DFT results

When Ce1 Cl6 Fe1 in C2/m is calculated with HSE06, the largest magnitude of the magnetisation integrated over one Fe-centred atomic sphere is 3.64 μ_B.
When Fe1 Hf1 Rh1 Tl1 in F-43m is calculated with MACE-MPA-0 (machine-learned potential), the polycrystalline shear modulus in the Voigt-Reuss-Hill approximation is 59.66 GPa, the polycrystalline Young's modulus (Hill) is 157.6 GPa, the second-order elastic constant C11 is 185.1 GPa, the second-order elastic constant C12 is 127.2 GPa, the second-order elastic constant C44 is 96.39 GPa and the VRH Poisson's ratio is 0.321.
We ran G₀W₀@r²SCAN on C3 N1 Ti4 in R-3m and found that its G0W0 electron lifetime at 2 eV is 8.6 fs, its electron inelastic mean free path λ at 2 eV in the G0W0 approximation is 2.7 nm, its electron inelastic mean free path λ at 5 eV in the G0W0 approximation is 0.8 nm, its τ_h at 2 eV (G₀W₀) is 18.2 fs and its hole λ_inel (2 eV, G₀W₀) is 9.7 nm.
When Mg2 O6 Sn1 V1 in P1 is calculated with r²SCAN+U, the hole effective mass at 14° from [1−10] is 7.7 mₑ, the hole effective mass at 21° from [11−1] is 18 mₑ and the hole effective mass at 8° from [101] is 25 mₑ.
We ran r²SCAN+rVV10 on Br7 In3 Se1 in P3m1 and found that its electron effective mass for density of states calculations is 0.42 mₑ, its effective density of states for electrons at T = 300 K is 6.7e+18 cm^-3, its energy offset of the second conduction band from the first is 0.00 eV, its effective mass of holes is 4.7 mₑ, its hole DOS effective mass is 11 mₑ and its effective valence band density of states (300 K) is 8.7e+20 cm^-3.
When YbTe in Fm-3m is calculated with HSE06, the computed E_g is 0.9 eV. Experiment gives it a band gap of 1.75 eV (upper end of a quoted experimental range).
We ran r2SCAN on Au7 Mg2 Pd2 in Immm and found that its ε′(633 nm) is -7.5 and its imaginary dielectric function ε_2(633 nm) is 15.
We ran HISS+SOC on As2 Fr4 Zn1 in R-3m (using the Fr4ZnP2 cell parameters) and found that its lowest q = 0 optical phonon frequency ν_opt (minus sign if imaginary) is 22.20 cm⁻¹.
When Al2 Ba1 S6 Sn1 in C2/c (at 600 kelvin) is calculated with r²SCAN+rVV10, the upper cut-off frequency enclosing 50% of the integrated spectral thermal conductivity κ(ω) for 100 nm grains is 43 cm⁻¹ and the upper cut-off frequency enclosing 90% of the integrated spectral thermal conductivity κ(ω) for 100 nm grains is 187 cm⁻¹.
When Cu3 S1 Se3 Ta1 in R3m is calculated with r2SCAN, the average QTAIM charge of Cu is 0.39 e, the average QTAIM charge of Ta is 1.72 e, the average QTAIM charge of Se is -0.68 e and the average QTAIM charge of S is -0.84 e.
When Co2 Rh1 Ti1 in P4/mmm is calculated with r2SCAN, the net spin moment is 0.7 μB/atom.
When Fe5 K1 O8 in P4332 is calculated with r²SCAN+U, the computed E_g is 2.1 eV.